Ca₄Mg₄Fe₃H₂₂ (P-43m) by r2SCAN => shear modulus 47.8 GPa, Young's modulus 116 GPa, Poisson's ratio ν 0.21, ρ 2.54 g/cc, bulk modulus (K) 65.9 GPa, universal elastic anisotropy index 0.01
LiAsSe2 (P1) by r2SCAN shifted to the HSE06 gap => theoretical absorption onset energy minus bandgap 0.12 eV, E_onset (direct absorption, α = 10/μm) 2.12 eV, α at 589 nm (direct transitions only) 9.7 per μm, ideal solar conversion efficiency of a 0.5 micron thick PV cell without phonon-assisted absorption 28.3 %
MnP-type WP, (010) plane strained biaxially by +2% by LDA => volume per atom 14.4 Å³/atom [experiment: unstrained WP (Pnma): volume = 14.39 Å³/atom (diffraction)]
K₂PtTe₃O₁₂ (R-3m) by r2SCAN => mean Bader charge on potassium atoms 0.92 e, mean Bader charge on platinum atoms 1.75 e, mean Bader charge on tellurium atoms 3.47 e, mean Bader charge on oxygen atoms -1.16 e
TiNbSi (P-62m) by r2SCAN => Drude plasma frequency 2.15 eV, RMS Fermi velocity 2.31 ×10⁵ m/s, ρ0 × λ 25.6 ×10⁻¹⁶ Ω m², lowest free-carrier plasma energy 1.95 eV, plasma frequency along the direction where it is highest 2.25 eV, best-axis ρλ 23.2 ×10⁻¹⁶ Ω m²
MnBr₂ (R-3m) by r2SCAN+U+rVV10 => K/G 1.88, longitudinal acoustic velocity 2.93 km/s, shear wave velocity 1.64 km/s, average elastic wave velocity vm 1.82 km/s, Debye temperature 181 K, minimum phonon thermal conductivity 0.38 W/(m K)
Hf2Zn2Al (Cmmm) by r2SCAN => 11 component of the elastic stiffness tensor in Voigt notation 219 GPa, 12 component of the elastic stiffness tensor in Voigt notation 66.8 GPa, 13 component of the elastic stiffness tensor in Voigt notation 91.5 GPa, 22 component of the elastic stiffness tensor in Voigt notation 225 GPa, 23 component of the elastic stiffness tensor in Voigt notation 77.4 GPa, 33 component of the elastic stiffness tensor in Voigt notation 182 GPa
antiperovskite Sc3AlC (Pm-3m) by r2SCAN => main component Vzz of the EFG tensor at Sc -10.4 ×10²¹ V/m², Sc-site field-gradient asymmetry parameter 0.00, absolute value of eQV_zz/h at the scandium nucleus 55.1 MHz, highest zero-field quadrupole resonance frequency of the Sc nuclei 11.8 MHz, main component Vzz of the EFG tensor at Al 0.00 ×10²¹ V/m², main component Vzz of the EFG tensor at C 0.00 ×10²¹ V/m²
Ga₃Se₄ (P-43m), neutral selenium vacancy, supercell of 28 atoms, under selenium-rich conditions by HSE06 (remark: doubtful: it includes the strain energy of another functional's geometry) => defect formation energy -1.49 eV
MnB4 (Pnnm) by r2SCAN => Drude plasma frequency 2.52 eV, RMS Fermi velocity 5.66 ×10⁵ m/s, ρ0 × λ 46.1 ×10⁻¹⁶ Ω m², lowest free-carrier plasma energy 1.52 eV, plasma frequency along the direction where it is highest 3.06 eV, best-axis ρλ 32.1 ×10⁻¹⁶ Ω m²
YBi₃Ti₃O₁₂ (Pc) by HSE06 => theoretical bandgap energy 3.88 eV
Y₄AuSeS₂ (P2/m) by r2SCAN => Y-4d N(EF) per eV per Y atom 0.83, Au-5d N(EF) per eV per Au atom 0.065, Se-4p N(EF) per eV per Se atom 0.089, S-3p N(EF) per eV per S atom 0.099
La2NiGa10 (I4/mmm) by r2SCAN => shear modulus 44 GPa, Young's modulus 112 GPa
BaSrTi₂O₆ (I4mm), oxygen vacancy, 4b position, fractional coordinates 0, 0.5, 0.01 by HSE06 (remark: further charges may be stable; By its imaginary polar vibration the perfect crystal would distort at 0 K, and these numbers are for the undistorted form) => transition level ε(+/2+) measured from the VBM 3.39 eV, transition level ε(+/2+) measured down from the CBM 0.00 eV, transition level ε(0/+) measured from the VBM 3.39 eV, transition level ε(0/+) measured down from the CBM 0.00 eV
MnCu₃ (Pm-3m) by r2SCAN => reflectance at 450 nm 61 %, reflectance at 550 nm 51 %, reflectance at 633 nm 47 %, reflectance at 650 nm 49 %
(10-10) MoN₂ surface (P-6m2), top layer Mo, then 2 N and, on the other side, top layer 2 N, then Mo by r2SCAN => γ_avg 2.82 J m-2, average isotropic surface stress (positive = tensile) 2.3 N/m